First-principles data

a NdPt3Al2(10-11) slab (space group P6/mmm) was studied in r2SCAN, where its surface energy equals 1.63 J m-2. BeP2 (space group C2/c) (at 600 K) was studied in r2SCAN, where its upper cut-off frequency enclosing 50% of the integrated spectral thermal conductivity κ(ω) equals 106 cm-1 and its upper cut-off frequency enclosing 90% of the integrated spectral thermal conductivity κ(ω) equals 215 cm-1. The (130) surface of Ca3As4 (space group Fdd2) (ending in Ca (out of 3 Ca) over half a plane of As and 2 As, from the bulk band edges) was studied in r²SCAN+rVV10, where its conduction band minimum below the vacuum level equals 3.00 eV. Sc6NpO12 (space group R-3) was studied in r2SCAN, where its bulk elastic modulus equals 170 GPa. R-3m KHoS2(0001) on Pnma BaCl2(001) was studied in r²SCAN+rVV10 with HSE06 band edges (remark: 4f levels left out), where its band offset VBM(film) − VBM(substrate) equals 3.00 eV and its band offset CBM(film) − CBM(substrate) equals -0.07 eV. Within r²SCAN+D3(BJ), In2AlGa3Se6 (space group P1) (P1 atomic arrangement) (remark: doubtful: it includes the strain energy of another functional's geometry) is found to have a formation energy of -0.66 eV/atom. Within r2SCAN, La4IrSn2 (space group C2/m) is found to have a single-crystal elastic constant C11 of 70.5 GPa, a single-crystal elastic constant C12 of 35.7 GPa, a single-crystal elastic constant C13 of 36.4 GPa, a single-crystal elastic constant C22 of 91.4 GPa, a single-crystal elastic constant C23 of 48.9 GPa and a single-crystal elastic constant C33 of 99.7 GPa. Within r2SCAN, Li2CaHfF8 (space group I-4) is found to have a powder SHG coefficient of 0.15 pm/V, a largest second-harmonic generation d coefficient for all-parallel polarisations of 0.20 pm/V and a Miller coefficient of 0.077 pm/V. A (10-11) film of Rb2HfCl6 (about 12 Å thick ({111} on the underlying cubic axes), with Cs for the outermost Rb) was studied in r2SCAN, where its conduction band minimum below the vacuum level equals 2.32 eV. Within r2SCAN, YFeScCrN4 (space group C2/m) is found to have a crystal density of 5.69 g/cc, a formation energy ΔE_cp relative to the most competing phases of 52 meV per atom and an atomization energy per atom of 5.68 eV/atom. CuMg2V2O8 (space group P21/c) was studied in r2SCAN, where its E_above_hull equals 8 meV per atom, its atomization energy per atom equals 5.49 eV/atom and its crystal density equals 3.95 g/cc. Within r2SCAN, Ce6Mg23P (space group Fm-3m) is found to have an atomic volume of 25.6 Å³ per atom. In the lab, it shows a volume of 25.68 Å³/atom (298 K, diffraction).